1. aluminum antimonide, -1.2% (001) biaxial strain: LDA theoretical band gap 1.07 eV; vs expt.: unstrained AlSb (F-43m): band gap 1.6 eV
2. SbAt3Cl8 in P-1: r²SCAN+rVV10 energy above the convex hull 5 meV per atom, mass density 4.48 g/cc, E_form (SOC) -0.669 eV per atom
3. Pd6InAs in P4/mmm: r²SCAN worst-axis resistivity scaling figure of merit ρ0 × λ 37.0 ×10⁻¹⁶ Ω m²
4. AgMg₂(PO₄)₂ in I4cm, transition: Néel: r²SCAN linear response mean-field T_N from linear-response exchange constants 233 K, paramagnetic Curie temperature θp from linear-response theory -137 K, magnon band width W_mag (linear-response method) 196 meV, spin-wave velocity (linear response) 111.1 km/s
5. MgCdTe₂ in R3m, free carriers (electrons): r²SCAN + SOC thermopower S with 1e+18 carriers/cm³ at 600 K -339 μV/K, thermopower S with 1e+19 carriers/cm³ at 600 K -158 μV/K, thermopower S with 1e+20 carriers/cm³ at 600 K -50 μV/K
6. Cm₂Rh₃Cu in R3̄m: r²SCAN Cm 6d PDOS at EF (states/eV/Cm atom) 0.50, Cm 5f PDOS at EF (states/eV/Cm atom) 0.090, Rh 4d projected DOS at the Fermi level (states/eV per Rh atom) 0.83, Cu 3d projected DOS at the Fermi level (states/eV per Cu atom) 0.37
7. ScNiGa2 on Ge(001): r²SCAN specific interfacial energy 0.47 J/m2
8. C₂₂H₁₆O₂ in P1: r²SCAN+rVV10 theoretical lowest direct bandgap 3.19 eV
9. PbMgNiF₆ in P3̄1c: HSE06 size of the largest magnetic moment inside any nickel atomic sphere 1.76 μB
10. K₆Ti₂O₇ in P2₁/c, (1 0 2̄) facet, KO termination above K, from the bulk band edges: HSE06 surface electron affinity (EA) -0.19 eV
11. V₇Rh in Im3̄m: r²SCAN net spin moment 0.00 Bohr magnetons per atom
12. BiInBr₆ in C2: r²SCAN+rVV10 Br 4p PDOS per atom integrated over occupied states 5.3, occupied Br 4p band center relative to the valence band maximum -1.57 eV
13. Bi₃InMo₂O₁₂ in C2/c, lead-for-bismuth substitution, Wyckoff position 4e (0, 0.16, 0.25), at the chemical potential limit most favorable to the defect: r²SCAN with HSE06 band edges energy of formation for net charge 0 with the electron chemical potential at the VBM 1.49 eV, energy of formation for net charge -1 with the electron chemical potential at the VBM 2.43 eV
14. CaTaNO2 in I4/mcm: GGA-PBEsol mean high-frequency relative permittivity 7.978, directionally averaged long-wavelength refractive index 2.825
15. strontium zirconate in Pnma: PBE0 theoretical band gap 6.09 eV
16. ZnMnO(PO₄) in C2/c: r²SCAN+U electron effective mass m* 1.20 m_e
17. LaCuTe in P6̄m2, keeping the LaPdTe lattice: GGA-PBEsol lowest optical-branch frequency at the BZ center (negative for an imaginary mode) -37.78 cm⁻¹
18. Rb₂Pd₃Se₄ in Fddd, bromine-for-selenium substitution: HSE06 (remark: further charges may be stable) (0/+1) level relative to the valence band maximum 1.11 eV, (0/+1) level's depth below the conduction band minimum 0.52 eV
19. SrLaZnGa in F4̄3m: r²SCAN interband ε2 at 0.5 eV 59, interband ε2 at 0.75 eV 53, interband ε2 at 1 eV 26, interband ε2 at 1.25 eV 18, interband ε2 at 1.5 eV 23, interband ε2 at 2 eV 27
20. CaPt₂BP in I4mm, keeping the CaCo₂BP lattice: optB86b-vdW electronic DOS in a window of about ±0.2 eV centered on the Fermi energy 0.309 states/eV per atom
21. CsK₃Au₄ in R3̄m: r²SCAN mh* (ab plane) 0.18 m_e, c-axis hole effective mass 0.17 m_e
22. Ir₄As₄TeS₃ in R3: GGA-PBEsol electron effective mass m* 0.58 m_e
23. Y3Ir4Sn4 in Immm: r²SCAN mass density 10.5 g/cc
24. Hg₃Se₂Te in P3m1, keeping the Cd₃Se₂Te lattice: GGA-PBEsol lowest optical-branch frequency at the BZ center (negative for an imaginary mode) 13.62 cm⁻¹